Calculated properties

monoclinic ZrO2, Ge_{Zr}–Ca_{Zr} pair by HSE06 -> metastable transition level above valence band (-1/-2) 1.30 eV, metastable transition level below conduction band (-1/-2) 3.91 eV, metastable transition level above valence band (-2/-3) 4.39 eV, metastable transition level below conduction band (-2/-3) 0.82 eV, metastable transition level above valence band (-3/-4) 3.90 eV, metastable transition level below conduction band (-3/-4) 1.31 eV
CaBiGaB2O7 (No. 35) by r2SCAN -> powder d 1.20 pm/V, largest d with pump and harmonic polarised alike 2.11 pm/V, Miller ratio 0.049 pm/V
YCoGa (No. 62) by r2SCAN -> elastic constant (C44) 52.0 GPa, elastic constant (C55) 50.9 GPa, elastic constant (C66) 51.3 GPa
YAgS2 (P3m1) by r2SCAN -> shear modulus 16.8 GPa, Young's modulus 46.4 GPa, Poisson ratio 0.38, density 4.64 g/cm³, hydrostatic bulk modulus 65.6 GPa, universal anisotropy index 3.4
Ge4Si (C2/m) by PBEsol -> calculated band gap 0.33 eV [expt.: Ge0.8Si0.2 (diamond, random alloy, Fd-3m): band gap = 0.85 eV (300 K)]
TiIrRhPt (No. 47), uniaxial strain ε = -3% along [100] by r2SCAN -> lowest optical phonon at the zone centre (negative if imaginary) 118.2 cm⁻¹
Ba2CaSnTe4 (P2/m) by r2SCAN -> formation energy -1.56 eV/atom
TaRh3 (R-3m) by r2SCAN -> lattice constant a 5.483 Å, lattice constant c 19.95 Å, density 14.09 g/cm³, mean distance to the nearest neighbour 2.701 Å, shortest distance between two atoms 2.695 Å
LaGaO3 (Pm-3m), holes by HSE06 + SOC -> highest power factor over relaxation time (300 K) 100 ×10¹⁰ W/(m K² s), highest power factor over relaxation time (600 K) 170 ×10¹⁰ W/(m K² s), highest power factor over relaxation time (900 K) 200 ×10¹⁰ W/(m K² s)
CuScS2 (No. 156), 300 K by r2SCAN -> frequency below which heat is carried in 100 nm grains (50%) 65 cm-1, frequency below which heat is carried in 100 nm grains (90%) 196 cm-1
TaNi4B2 (Cmmm) by r2SCAN -> sizes of spin moments (with spin-orbit coupling, Ni) 0.24 μB, net spin moment (with spin-orbit coupling) 0.98 μB per formula unit
YMnCoSi2 (No. 119) by r2SCAN -> shear modulus 77.0 GPa, Young's modulus 192 GPa, Poisson ratio 0.25, density 5.59 g/cm³, hydrostatic bulk modulus 127 GPa, universal anisotropy index 0.17
Fr2MnPo2 (Ibam) by r2SCAN -> mean spins with what they induce (Mn) 4.9 μB
ordered BeGeP0.5As1.5 (No. 5) by SCAN0 -> calculated band gap 2.12 eV
orthorhombic BaCu2Se2, Ba_{i} by r2SCAN with HSE06 band edges (remark: further charges may be stable) -> transition level above valence band (+2/0) 1.47 eV, transition level below conduction band (+2/0) 0.22 eV
GeS2 (No. 122), uniaxial strain ε = +1.5% along [001] by HSE06+BSE -> binding energy of the lowest direct exciton 0.587 eV, energy of the lowest bright exciton 3.304 eV, refractive index at 589 nm with excitons 2.568 [expt.: unstrained GeS2 (amorphous): refractive index = 2.2 (at 589 nm)]
Ba2Pt4AgSb3 (No. 115) by r2SCAN -> absorption of a small sphere in water (400 to 700 nm) 21 μm²/μm³, absorption of a small sphere in water (700 to 1350 nm) 8.4 μm²/μm³
RbSnSb (No. 186), temperature: 600, bands: hse06, carriers: electrons, doping: 19 by strained cells' stresses (r2SCAN) -> longitudinal modulus, as AMSET was given it 43 GPa
anosovite-type Ta3N5, Ru_{Ta}, on the 8f position with (x, y, z) = (0, 0.13, 0.56) by r2SCAN with HSE06 band edges -> transition level above valence band (-1/-2) 1.57 eV, transition level below conduction band (-1/-2) 0.66 eV, transition level above valence band (-2/-3) 2.16 eV, transition level below conduction band (-2/-3) 0.07 eV
Mg2AsN3 (Cmc21) by r2SCAN -> hole mass (along c) 0.86 m_e, hole mass (along a) 1.6 m_e, hole mass (along b) 3.1 m_e
Ba2PtCuN (No. 123) by HSEsol -> lowest optical phonon at the zone centre (negative if imaginary) 42.63 cm⁻¹
Sr2ZnWO6 (P21/c) by a hybrid's calculation of manganese's light (HSE06 ΔSCF on r2SCAN+U's structure, scaled to measurement) (remark: relaxed in a mixed state, so perhaps too high) -> energy of Mn²⁺'s emission 1.481 eV
amorphous zirconium strontium oxide (Sr/(Zr+Sr) = 0.39) by r2SCAN+rVV10 (remark: a learned potential made the glass) -> mean Born charge (O) -2.42 e, mean Born charge (Sr) 2.56 e, mean Born charge (Zr) 4.75 e
TiV2AlB4 (No. 194), (0001) surface by PBEsol -> surface energy 2.61 J/m2